Values from experiment

In the laboratory, Sr3CrN4 (Pbca, 64 atoms per cell, 293 K, diffraction) shows a unit cell volume of 1089 Å³.
According to lab measurements, Mn3CoN (antiperovskite, Pm-3m, 5 atoms per cell, polycrystal, 298 K, XRD Rietveld refinement) has a unit cell volume of 57.97 Å³.